First-principles data

r2SCAN+rVV10 gives Pmc21 ScAlN2(110) [wurtzite (10-10)] on I-43m Li3NbO4(110) a work of separation per unit area of 1.27 J/m², a d$_{min}$ (film–substrate) of 1.89 Å and an interface dipole (ID) of 0.329 eV.
r2SCAN gives the (001) surface of FrGaS2 in C2/c (5.4 Å film) a surface electron affinity of 1.71 eV.
r2SCAN gives Fe3Co3Ga2 in Pmmm a ΔH$_f$ of -0.16 eV atom⁻¹.
GFN1-xTB (tight binding) predicts that AlB$_5$P$_5$As in Pm (+2% uniaxial strain along [010], other dimensions held) has a ΔE vs. the undeformed cell of 4.284 meV per atom and a longitudinal stress in uniaxial tension (+) or compression (−) of 4.946 GPa.
r2SCAN+rVV10 gives Y$_3$AuS in Pnma an electronic density of states at the Fermi level N(E$_F$) of 0.43 per eV per atom.
r2SCAN gives Ba$_2$Mg$_3$Si$_4$ in C2/m (remark: may be too low, without LO-TO splitting) a phonon cut-off frequency ν$_{max}$ of 398 1/cm.
r2SCAN+U predicts that Ba4Mn3O7(BO3) in Amm2 has an energy above the convex hull of 9 meV per atom and a crystallographic density D$_x$ of 5.82 g/cc.
PET-MAD-S 1.6 (machine-learned potential) predicts that a neutral Hf-on-K antisite in K2HfPoO6 in Fm-3m (30-atom cell, from the pure elements) has an energy of formation of -1.70 eV.
HSE06 with spin–orbit coupling predicts that the interface of germanium with Hg$_{0.125}$Zn$_{0.875}$S$_{0.0625}$Se$_{0.9375}$ on a (110) GaAs substrate (remark: this method failed a lab check: barrier for electrons) has a conduction band discontinuity ΔE$_c$ (positive if higher in Hg$_{0.125}$Zn$_{0.875}$S$_{0.0625}$Se$_{0.9375}$) of -0.118 eV.
HSE06 gives BaZrN2 in P4/nmm a calculated band-gap energy of 2.07 eV. In experiments on BaZrN2 (P4/nmm), the band gap is 1.97 eV (polycrystal, optical absorption edge).
r2SCAN gives BaCuSn$_3$ in I4mm a ρλ product along the least favorable axis of 80.8 ×10⁻¹⁶ Ω m².
r2SCAN predicts that Li$_2$La$_2$Sb$_2$O in I4/mmm has a calculated E$_g$^SOC of 0.00 eV.